DFT results

At the r²SCAN level, SrFeCoSi$_{2}$ [I$\bar{4}$m2, tetragonal] shows a compression modulus of 66 GPa.
At the HSE06 + SOC level, holes in pyrite-type OsS2 [Pa-3] shows a thermoelectric power at 900 K and a carrier density of 1e+18 cm⁻³ of -285 uV/K, a thermoelectric power at 900 K and a carrier density of 1e+19 cm⁻³ of 108 uV/K, a thermoelectric power at 900 K and a carrier density of 1e+20 cm⁻³ of 437 uV/K and a thermoelectric power at 900 K and a carrier density of 1e+21 cm⁻³ of 256 uV/K.
According to r2SCAN and HSE06, CaFeOSe [Cmc2$_{1}$, orthorhombic] (remark: signs depend on the cell's orientation) has a piezoelectric stress constant (e$_{15}$) of -0.24 C/m², a piezoelectric stress constant (e$_{24}$) of -0.23 C/m², a piezoelectric stress constant (e$_{31}$) of -0.13 C/m², a piezoelectric stress constant (e$_{32}$) of -0.27 C/m² and a piezoelectric stress constant (e$_{33}$) of -0.01 C/m².
According to r2SCAN with HSE06 band edges, Ba on the Ni site in 2H-barium nickelate [P6$_{3}$/mmc, hexagonal] has a ZPL (h⁺ capture at q = 0) of 1.69 eV, a relaxation energy for hole capture in charge state 0 of 0.58 eV, a mean energy of the phonons coupled to hole capture by a centre of charge 0 of 41 meV, a lower bound on the electron–phonon coupling strength (Huang–Rhys S) for hole capture at defect charge 0 of 14.3, a classical barrier height E$_{b}$ for nonradiative h⁺ capture at q = 0 of 0.52 eV and a vertical emission energy for radiative hole capture by the 0 state of 1.10 eV.
According to r²SCAN, HfCrGe$_{2}$ [Pbam, orthorhombic] has a largest site-resolved magnetic moment of 2.60 μ_B, a volume magnetization μ$_{0M}$ of 0.00 T and a magnitude of the spin polarization at the Fermi level of 0.00 %.
According to HSE, a Zr atom occupying an Y lattice site in rhombohedral yttrium oxyfluoride has a transition level ε(1+/0) measured from the VBM of 5.56 eV, a transition level ε(1+/0) measured down from the CBM of 1.08 eV, a transition level ε(0/1-) measured from the VBM of 6.00 eV, a transition level ε(0/1-) measured down from the CBM of 0.64 eV, a transition level ε(1-/2-) measured from the VBM of 6.38 eV and a transition level ε(1-/2-) measured down from the CBM of 0.26 eV.
According to r²SCAN, Hf$_{2}$RuRh [P4/mmm, tetragonal] has a ΔH$_{f}$ of -0.90 eV atom⁻¹.
According to r2SCAN+U+rVV10, Cu$_{5}$PuBr$_{12}$ [C2/m, monoclinic] has a plasma energy of 0.30 eV, a square root of the mean-square Fermi velocity of 0.67 ×10⁵ m/s, a ρ$_{0λ}$ product of 478 ×10⁻¹⁶ Ω m², a smallest principal plasma frequency of 0.06 eV, a maximum plasma frequency of 0.49 eV and a ρ × λ (best axis) of 202 ×10⁻¹⁶ Ω m².
At the r²SCAN level, ZnSiAsP [Cc, monoclinic] shows a Fröhlich coupling constant α for electrons of 0.157, an electron polaron binding energy of 6.9 meV, a polaron-renormalized electron effective mass of 0.37 m_0, a Frohlich coupling strength for holes of 0.143 and an E$_{b}$ (hole polaron) of 6.2 meV.
According to r2SCAN+rVV10, CsAc$_{2}$AgS$_{4}$ [Cmcm, orthorhombic] has a mean Bader atomic volume of cesium of 37.0 Å3, a mean Bader atomic volume of silver of 21.2 Å3, a mean Bader atomic volume of actinium of 25.1 Å3 and a mean Bader atomic volume of sulfur of 33.3 Å3.
At the r2SCAN + SOC level, n-type conduction in Ba$_{3}$CaTi$_{2}$O$_{8}$ [P$\bar{3}$m1, trigonal] shows a thermoelectric power at 900 K and a carrier density of 1e+18 cm⁻³ of -796 uV/K, a thermoelectric power at 900 K and a carrier density of 1e+19 cm⁻³ of -598 uV/K, a thermoelectric power at 900 K and a carrier density of 1e+20 cm⁻³ of -400 uV/K and a thermoelectric power at 900 K and a carrier density of 1e+21 cm⁻³ of -206 uV/K.
At the r2SCAN+rVV10 level, Cs(C2HO4)(C2H2O4)·2H2O [P-1] shows a volume of 10.4 Å³ per atom. In the lab, it shows a volume of 11.18 Å³/atom (diffraction).
At the HSE level, a N atom occupying a Se lattice site in CdBeSe$_{2}$ [Pna2$_{1}$, orthorhombic] (4a position with (x, y, z) = (0.05, 0.6, 0.66)) shows a transition level ε(1+/1-) measured from the VBM of 0.35 eV and a transition level ε(1+/1-) measured down from the CBM of 2.47 eV.
At the HSE06 + SOC level, n-type conduction in cesium chlorate [R3m, rhombohedral] shows a thermoelectric power at 300 K and a carrier density of 1e+18 cm⁻³ of -584 uV/K, a thermoelectric power at 300 K and a carrier density of 1e+19 cm⁻³ of -388 uV/K, a thermoelectric power at 300 K and a carrier density of 1e+20 cm⁻³ of -206 uV/K and a thermoelectric power at 300 K and a carrier density of 1e+21 cm⁻³ of -70 uV/K.
At the r2SCAN+rVV10 level, NaAgPuCl$_{5}$ [C2/c, monoclinic] shows an electron density-of-states effective mass of 11 m_0, an effective density of states in the conduction band at 300 K of 9.1e+20 cm^-3, a gap to the next-higher conduction band in the same spin channel of 0.00 eV, an E$_{CBM}$(opposite spin) − E$_{CBM}$ of 1.57 eV, a m$_{h}$* (DOS) of 17 m_0 and a valence-band effective DOS at 300 K of 1.7e+21 cm^-3.
According to GGA-PBEsol, In$_{4}$Sb$_{3}$Bi [P$\bar{4}$3m, cubic] has a lowest zone-centre optic mode frequency (negative when imaginary) of 28.37 cm^-1.
According to TASK, orthorhombic zinc germanium nitride (r²SCAN-relaxed geometry) has a calculated band-gap energy of 2.88 eV. In the lab, it shows a band gap of 3.4 eV (photoluminescence).
At the r2SCAN shifted to the HSE06 gap level, magnesium aluminum oxide [R3m, rhombohedral] shows a threshold energy for direct absorption of 1 per micrometer of 6.65 eV, a calculated absorption onset relative to the band gap of 0.29 eV, a threshold energy for direct absorption of 10 per micrometer of 7.61 eV, a 589 nm absorption coefficient due to k-conserving transitions of 0.00 per μm and an ideal PCE at 0.5 μm absorber thickness (direct transitions only) of 0.0 %.
According to r2SCAN+U, Ba$_{2}$CuTaO$_{6}$ [Fm$\bar{3}$m, cubic] has a calculated band-gap energy of 0.90 eV.
At the r²SCAN level, Mg2ZnO3 [P-3m1] shows a single-crystal elastic constant C11 of 337 GPa, a single-crystal elastic constant C12 of 100 GPa, a single-crystal elastic constant C13 of 86.7 GPa, a single-crystal elastic constant C33 of 352 GPa, a single-crystal elastic constant C44 of 87.4 GPa and a single-crystal elastic constant C14 of -26.2 GPa.
At the r²SCAN level, Y$_{3}$Mg$_{4}$Au$_{4}$ [Immm, orthorhombic] shows a compression modulus of 73 GPa.
At the r²SCAN level, In$_{2}$Ga$_{2}$Ge [P4/mbm, tetragonal] shows a calculated band-gap energy of 0.00 eV.
According to r²SCAN, Ti$_{3}$Ni$_{2}$Rh [P2/m, monoclinic] has an average interband ε₂ between 800 and 2500 nm of 42.
According to r²SCAN, zirconium sulphate [Pnma, orthorhombic] has a single-axis rms displacement u$_{rms}$ (Zr, 0 K) of 0.034 Å, a single-axis rms displacement u$_{rms}$ (S, 0 K) of 0.039 Å and a single-axis rms displacement u$_{rms}$ (O, 0 K) of 0.063 Å.